Simulation summary

Calculations on YPdSn (P-62m, #189) with DFT-r2SCAN yield a shear modulus μ of 48.9 GPa, an elastic modulus of 127 GPa, a Poisson's ratio ν of 0.29, a density of 8.00 g/cc, a bulk modulus under hydrostatic loading of 102 GPa and a universal anisotropy index A^U of 0.29. With r2SCAN+U, we obtain for BiCrGeO6 (P42nm, #102) (at 600 kelvin) a κ_L ∥ a (within one 100 nm grain) of 5.0 W/m-K, a grain-interior phonon thermal conductivity parallel to b at 100 nm grain size of 5.0 W/m-K and a lattice thermal conductivity along the c axis within a single 100 nm grain of 4.8 W/m-K. Calculations on Zn2AlO2N (Cmc21) with DFT-r2SCAN yield a shear modulus μ of 66.1 GPa, an elastic modulus of 175 GPa, a Poisson's ratio ν of 0.32, a density of 5.00 g/cc, a bulk modulus under hydrostatic loading of 164 GPa and a universal anisotropy index A^U of 0.20. With r2SCAN+rVV10, we obtain for Cd(0001) on Sc-ended ScB2(0001) (aluminium diboride structure) an interfacial work of separation of 2.13 J m-2, a W_ad (capped at 2γ_metal) of 0.92 J m-2, a Young's contact angle of 0 ° and an interfacial separation of 2.61 angstrom. Calculations on Ag2HgGeSeS3 (11-1) (Cm, #8) with DFT-r2SCAN yield a surface energy of 0.32 J m-2. Calculations on Hf3Mn (Cmcm) with DFT-r2SCAN yield a √⟨v_F²⟩ of 2.35 10⁵ m/s, an ω_p,a of 2.99 eV, a plasma frequency along the b axis of 1.56 eV and a c-axis plasma energy ħω_p of 1.79 eV. With DFT-r2SCAN, we obtain for Eu2BN2I (P21/m, #11) a 2p orbital population per N atom (occupied states) of 4.1, a centre of gravity of the occupied N 2p states with respect to the top of the valence band of -4.77 eV, a 5p orbital population per I atom (occupied states) of 5.2 and a centre of gravity of the occupied I 5p states with respect to the top of the valence band of -5.22 eV. Calculations on TiSb(PO4)3 (R3c, #161) with DFT-r2SCAN (remark: has imaginary modes) yield an optical permittivity ε_opt of 3.09, a real part of the refractive index of 1.76, a birefringence δ of 0.034, a reflectivity below the band gap of 0.076, a high-frequency polarizability α_∞ of 22.6 Å³ per formula unit and a wavenumber of the highest-lying longitudinal polar phonon of 1272 cm-1. With DFT-r2SCAN, we obtain for CaCu4Ga8 (I4/mmm, #139) a plasma frequency ω_p of 5.45 eV, a root mean square (RMS) electron velocity on the Fermi surface of 8.38 ×10⁵ m/s, a ρ_0λ product of 14.8 ×10⁻¹⁶ Ω m², an ω_p,min of 5.37 eV, an ω_p,max of 5.62 eV and a ρ_0λ along the best axis of 13.8 ×10⁻¹⁶ Ω m². With r2SCAN+rVV10, we obtain for Li2Sb4S7 (P-1) a ⟨V_Bader⟩(Li) of 4.1 Å³, a ⟨V_Bader⟩(Sb) of 21.8 Å³ and a ⟨V_Bader⟩(S) of 30.2 Å³. Calculations on Cu2FeGaSe4 (I-42m) with MACE-MPA-0 (machine-learned potential) yield a heat of formation of -0.34 eV/atom. With DFT-r2SCAN, we obtain for MnAg4Au5 (P4/mmm) a density of states at the Fermi energy of 0.28 per eV per atom. Calculations on Sr3MgPd8 (R3m, #160) with DFT-r2SCAN yield a heat of formation of -0.58 eV/atom. Calculations on CuMnZrS4 (Imma, #74) with DFT-r2SCAN yield a u_rms(Zr) along a at 298 K of 0.099 angstrom, an rms displacement of Zr along the b axis at 298 K of 0.109 angstrom, an rms displacement of Zr along c at 298 K of 0.114 angstrom, a u_rms(S) along a at 298 K of 0.098 angstrom, an rms displacement of S along the b axis at 298 K of 0.097 angstrom and an rms displacement of S along c at 298 K of 0.105 angstrom. Calculations on VRhIr2 (Ama2, #40) with DFT-r2SCAN yield a volume of 13.7 Å³/atom. With DFT-HSE06, we obtain for ScHf2N3 (P-3m1, #164) a computed band gap E_g of 0.00 eV. With DFT-PBEsol, we obtain for K2Al2SeSTe2 (C2, #5) a volume of 31.1 Å³/atom. Calculations on GeV3O9 (Cc) with r2SCAN+U yield a Pugh's ductility index (B/G) of 1.58, a longitudinal sound velocity of 5.39 km s⁻¹, a v_t of 3.16 km s⁻¹, a mean acoustic wave velocity of 3.50 km s⁻¹, a Debye temperature of 427 K and a glass limit of κ_lat of 1.1 W/m-K. Calculations on bcc Li with HISS yield a volume of 21.3 Å³/atom. When it is measured, the volume is 21.61 Å³/atom (293 K, diffraction). Calculations on an O_i center in melt-quenched amorphous Al0.25Si0.125O0.625 with DFT-HSE06 (remark: this method missed its lab check; a learned potential made the glass; HSE06 spreads holes too much in silica; only 2 of 6 sites gave a value) yield a standard deviation of the site distribution of vertical levels for the 0 to +1 transition, referenced to the valence band top of 0.23 eV. With DFT-r2SCAN, we obtain for ReAl12 (Im-3, #204) a nearest-neighbour bond length d(Re–Al) of 2.70 angstrom. Calculations on the (100) surface of Sr6TiO8 (Fm-3m) (ending in Sr2TiO4 over O, from the bulk band edges) with DFT-HSE06 yield a surface ionisation energy of 5.07 eV. With DFT-HSE06, we obtain for C4H3N3O4Zn (Pca21) a computed band gap E_g of 3.35 eV. With r2SCAN+rVV10, we obtain for Zn3PBr2F (Pm, #6) an electric field gradient V_zz at P of 1.27 ×10²¹ V/m², a P quadrupolar asymmetry parameter η_Q of 0.98, an electric field gradient V_zz at F of 10.7 ×10²¹ V/m² and a F quadrupolar asymmetry parameter η_Q of 0.33.